Simulation summary

GaAlSb2 (R3m) by r2SCAN+rVV10 → volume 28.8 Å³ per atom
rock-salt MgS (Fm-3m), +1% uniaxial strain along [001] by r2SCAN → volume 17.6 Å³ per atom [measured: unstrained MgS (Fm-3m): volume 17.61 Å³/atom (diffraction)]
chalcopyrite-type LiPN₂ by r2SCAN → volume 9.3 Å³ per atom [measured: volume 9.31 Å³/atom (diffraction)]
barium carbonate (R3m), uniaxially strained by +4.5% along [0001] by MACE-MPA-0 (machine-learned potential) → volume 16.5 Å³ per atom [measured: unstrained BaCO3 (Pnma): volume 15.23 Å³/atom (298 K, diffraction)]
Zr₂N₂ICl (R-3m) by r2SCAN+rVV10 → volume 19.1 Å³ per atom
EuBaCs₂Cl₆ (R3) by PBE → volume 39.0 Å³ per atom
BiCO₃F (Pnma) by HSE06 → volume 16.5 Å³ per atom
L12 Pd₃Sc (Pm-3m) by PET-OMat-S (machine-learned potential) → volume 16.1 Å³ per atom [measured: volume 15.50 Å³/atom (diffraction)]
Cd₄Te₃Se (P-43m) by PET-OMAD-S (machine-learned potential) → volume 32.7 Å³ per atom
Cs2GeBr6 (Fm-3m) by HSEsol → volume 33.8 Å³ per atom
strontium monosilicide (Cmcm) by r2SCAN → volume 27.7 Å³ per atom [measured: volume 27.64 Å³/atom (diffraction)]
BaGaSiH (P-3m1) by r2SCAN+D3 → volume 20.5 Å³ per atom [measured: BaGaSiH (P3m1): volume 21.11 Å³/atom (diffraction)]